| formula | space group | case | functional | remark | result | expt. |
|---|---|---|---|---|---|---|
| Hf5MoFe4 | P4/mmm | - | PBEsol+DMFT | - | Sommerfeld constant 15.63 mJ/(mol K²) | - |
| VZrS3Te | P3m1 | - | PBEsol+DMFT | - | Sommerfeld constant 45.258 mJ/(mol K²) | - |
| SrRb₆F₈ | Fm-3m, No. 225 | - | a learned potential, quasi-harmonic to first order, at constant pressure, on a structure that the potential relaxed and DFT didn't | - | molar heat capacity C_p at 300 K using a machine-learning force field 368 J/(mol K) | - |
| Ga₂Zn₃Ag₇ | Fmmm, No. 69 | - | r2SCAN meta-GGA | - | hull distance 50 meV/atom; cohesive energy E_c 2.50 eV/atom; electronic density of states at the Fermi level N(E_F) 0.28 per eV per atom; unrenormalised electronic heat capacity coefficient 7.9 mJ/(mol K²); crystal density 9.28 g/cm^3 | - |
| BeCdO₂ | Pna2₁, No. 33 | - | r2SCAN meta-GGA | - | constant-volume heat capacity (Cv, 50 K) 13.2 J/(mol K); constant-volume heat capacity (Cv, 100 K) 26.4 J/(mol K); constant-volume heat capacity (Cv, 200 K) 51.6 J/(mol K); constant-volume heat capacity (Cv, 298 K) 69.6 J/(mol K); constant-volume heat capacity (Cv, 600 K) 90.0 J/(mol K); constant-volume heat capacity (Cv, 1000 K) 96.0 J/(mol K) | - |
| Pt₆VTa | P4/mmm, No. 123 | - | r2SCAN meta-GGA | - | hull distance 27 meV/atom; cohesive energy E_c 6.46 eV/atom; electronic density of states at the Fermi level N(E_F) 0.32 per eV per atom; unrenormalised electronic heat capacity coefficient 6.08 mJ/(mol K²); crystal density 18.99 g/cm^3; ΔH_f (incl. SOC) -0.600 eV/atom | - |
| VMnYSi₂ | I-4m2, No. 119 | - | PBEsol+DMFT | - | Sommerfeld constant 15.390 mJ/(mol K²) | - |
| Ni₆TaTi | P-6m2, No. 187 | - | r2SCAN meta-GGA | - | hull distance 11 meV/atom; cohesive energy E_c 5.46 eV/atom; electronic density of states at the Fermi level N(E_F) 0.43 per eV per atom; unrenormalised electronic heat capacity coefficient 8.08 mJ/(mol K²); crystal density 10.3 g/cm^3; ΔH_f (incl. SOC) -0.394 eV/atom | - |
| SnPdMg₄ | C2/c, No. 15 | - | r2SCAN meta-GGA | - | hull distance 69 meV/atom; cohesive energy E_c 2.69 eV/atom; electronic density of states at the Fermi level N(E_F) 0.33 per eV per atom; unrenormalised electronic heat capacity coefficient 4.74 mJ/(mol K²); crystal density 4.10 g/cm^3; ΔH_f (incl. SOC) -0.325 eV/atom | - |
| ZnNb₁₄Ta | P4/mmm, No. 123 | - | r2SCAN meta-GGA | - | hull distance 26 meV/atom; cohesive energy E_c 6.22 eV/atom; electronic density of states at the Fermi level N(E_F) 1.11 per eV per atom; unrenormalised electronic heat capacity coefficient 41.8 mJ/(mol K²); crystal density 9.00 g/cm^3; ΔH_f (incl. SOC) 0.001 eV/atom | - |
| WNb₁₄Ta | Cmmm, No. 65 | - | r2SCAN meta-GGA | - | hull distance 12 meV/atom; cohesive energy E_c 6.62 eV/atom; electronic density of states at the Fermi level N(E_F) 1.28 per eV per atom; unrenormalised electronic heat capacity coefficient 48.2 mJ/(mol K²); crystal density 9.68 g/cm^3; ΔH_f (incl. SOC) 0.000 eV/atom | - |
| TiAuIn | F-43m | - | PET-OMAD-S (machine-learned potential) | - | wavenumber of the lowest-lying optical phonon at the Brillouin zone centre (negative if imaginary) 171.6 cm⁻¹; directionally averaged linear coefficient of thermal expansion (CTE) at 300 K 11.03 ppm/K; Grüneisen parameter at 300 K 2.003; isobaric heat capacity C_p at T = 300 K 72.66 J/(mol K); S(298.15 K) 108.00 J/(mol K) | - |
| Al2Te5 | C2/m | - | r²SCAN+rVV10 | - | constant-volume heat capacity (Cv, 50 K) 79.1 J/(mol K); constant-volume heat capacity (Cv, 100 K) 122.5 J/(mol K); constant-volume heat capacity (Cv, 200 K) 154.7 J/(mol K); constant-volume heat capacity (Cv, 298 K) 164.5 J/(mol K); constant-volume heat capacity (Cv, 600 K) 172.2 J/(mol K); constant-volume heat capacity (Cv, 1000 K) 173.6 J/(mol K) | - |
| Nb₂C (niobium hemicarbide) | P-3m1, No. 164 | - | PBEsol+DMFT | - | Sommerfeld constant 2.940 mJ/(mol K²) | NbC0.5 (alloy, orthorhombic): Sommerfeld coefficient 0.839 mJ/(mol K²) |
| In₄Fe₂Sc₅ | Pbam, No. 55 | - | r2SCAN meta-GGA | - | hull distance 87 meV/atom; cohesive energy E_c 3.91 eV/atom; electronic density of states at the Fermi level N(E_F) 0.71 per eV per atom; unrenormalised electronic heat capacity coefficient 18.4 mJ/(mol K²); crystal density 5.93 g/cm^3 | - |
| MnCr₂O₄ (manganese(II) chromite) | Fd-3m, No. 227 | - | r²SCAN+U | - | constant-volume heat capacity (Cv, 50 K) 9.8 J/(mol K); constant-volume heat capacity (Cv, 100 K) 37.8 J/(mol K); constant-volume heat capacity (Cv, 200 K) 94.5 J/(mol K); constant-volume heat capacity (Cv, 298 K) 127.4 J/(mol K); constant-volume heat capacity (Cv, 600 K) 160.3 J/(mol K); constant-volume heat capacity (Cv, 1000 K) 169.4 J/(mol K) | - |
| Ni₅₀W₅₀ glass | - | - | r2SCAN meta-GGA | a learned potential made the glass | density of states N(E_F) 0.84 per eV per atom; band-structure Sommerfeld coefficient γ_band 2.4 ×10⁻⁴ k_B/K per atom | - |
| Al₃PdCa | Pnma, No. 62 | - | r2SCAN meta-GGA | - | hull distance 54 meV/atom; cohesive energy E_c 3.98 eV/atom; electronic density of states at the Fermi level N(E_F) 0.29 per eV per atom; unrenormalised electronic heat capacity coefficient 3.45 mJ/(mol K²); crystal density 3.91 g/cm^3 | - |
| Co₃Y₂ | Cmce, No. 64 | - | r2SCAN meta-GGA | - | hull distance 13 meV/atom; cohesive energy E_c 4.60 eV/atom; electronic density of states at the Fermi level N(E_F) 0.68 per eV per atom; unrenormalised electronic heat capacity coefficient 8.00 mJ/(mol K²); crystal density 6.52 g/cm^3 | - |
| 70.4Al₂O₃-14.8La₂O₃-14.8TiO₂ glass (mol%) | - | - | r²SCAN+rVV10 | a learned potential made the glass | S_vib(300 K) 1.85 k_B per atom; zero-point vibrational energy (ZPVE) 83.6 meV/atom | - |
| Mg₂PuCe₆ | C2/m, No. 12 | - | r2SCAN meta-GGA | - | hull distance 0.0 meV/atom; cohesive energy E_c 3.46 eV/atom; electronic density of states at the Fermi level N(E_F) 1.29 per eV per atom; unrenormalised electronic heat capacity coefficient 27.27 mJ/(mol K²); crystal density 7.49 g/cm^3; ΔH_f (incl. SOC) -0.065 eV/atom | - |
| BiAl₂Ca₈ | Immm, No. 71 | - | r2SCAN meta-GGA | - | hull distance 112 meV/atom; cohesive energy E_c 2.64 eV/atom; electronic density of states at the Fermi level N(E_F) 0.53 per eV per atom; unrenormalised electronic heat capacity coefficient 13.6 mJ/(mol K²); crystal density 2.74 g/cm^3; ΔH_f (incl. SOC) -0.256 eV/atom | - |
| KAgO | I4/mmm | - | r2SCAN meta-GGA | - | constant-volume heat capacity (Cv, 50 K) 24.9 J/(mol K); constant-volume heat capacity (Cv, 100 K) 44.4 J/(mol K); constant-volume heat capacity (Cv, 200 K) 60.3 J/(mol K); constant-volume heat capacity (Cv, 298 K) 66.9 J/(mol K); constant-volume heat capacity (Cv, 600 K) 72.6 J/(mol K); constant-volume heat capacity (Cv, 1000 K) 74.1 J/(mol K) | - |
| Sn₂Ca₆NF | Fm-3m, No. 225 | - | r2SCAN meta-GGA | - | constant-volume heat capacity (Cv, 50 K) 70 J/(mol K); constant-volume heat capacity (Cv, 100 K) 151 J/(mol K); constant-volume heat capacity (Cv, 200 K) 211 J/(mol K); constant-volume heat capacity (Cv, 298 K) 230 J/(mol K); constant-volume heat capacity (Cv, 600 K) 244 J/(mol K); constant-volume heat capacity (Cv, 1000 K) 248 J/(mol K) | - |
| Co₃Sc₆AsP₂ | C2, No. 5 | at p = 10 GPa | PBEsol+DMFT | - | Sommerfeld constant 23.45 mJ/(mol K²) | - |
| C₄H₆O₄ | P2₁/c, No. 14 | - | r²SCAN+rVV10 | - | constant-volume heat capacity (Cv, 50 K) 29 J/(mol K); constant-volume heat capacity (Cv, 100 K) 62 J/(mol K); constant-volume heat capacity (Cv, 200 K) 98 J/(mol K); constant-volume heat capacity (Cv, 298 K) 132 J/(mol K); constant-volume heat capacity (Cv, 600 K) 214 J/(mol K); constant-volume heat capacity (Cv, 1000 K) 272 J/(mol K) | - |
| CaCoRuP2 | F222 | - | PBEsol+DMFT | - | Sommerfeld constant 6.090 mJ/(mol K²) | - |
| IrTe₂ (iridium ditelluride) | C2/m, No. 12 | - | PBEsol + spin-orbit coupling | - | dimensionless electron–phonon coupling (EPC) strength λ 0.11; share of the total EPC constant due to the three lowest-frequency phonon branches 18 %; superconducting transition temperature 0.00 K; anisotropic superconducting transition temperature 0.00 K; γ (with electron-phonon mass enhancement) 1.4 mJ/(K² mol of formula units); electronic density of states N(E_F) for both spin directions 0.17 per eV per atom | Sommerfeld coefficient 1.8 mJ/(mol K²) (at low temperatures, from the heat capacity, on a polycrystal) |
| AlV₄MgC₂ | P-6m2, No. 187 | - | r2SCAN meta-GGA | - | hull distance 70 meV/atom; cohesive energy E_c 5.34 eV/atom; electronic density of states at the Fermi level N(E_F) 0.60 per eV per atom; unrenormalised electronic heat capacity coefficient 11.28 mJ/(mol K²); crystal density 4.63 g/cm^3 | - |
| LiGaCl4 | P21/c | - | r2SCAN meta-GGA | - | vibrational entropy S_vib at T = 50 K 34.8 J/(mol K); vibrational entropy S_vib at T = 100 K 85.2 J/(mol K); vibrational entropy S_vib at T = 200 K 161.4 J/(mol K); vibrational entropy S_vib at T = 298 K 214.2 J/(mol K); vibrational entropy S_vib at T = 600 K 314.4 J/(mol K); vibrational entropy S_vib at T = 1000 K 390.0 J/(mol K) | - |
| NbZr₄N₄ | I4/m, No. 87 | - | PBEsol+DMFT | - | Sommerfeld constant 8.127 mJ/(mol K²) | - |
| PdTiSi | Pnma, No. 62 | - | PBEsol+DMFT | - | Sommerfeld constant 0.984 mJ/(mol K²) | - |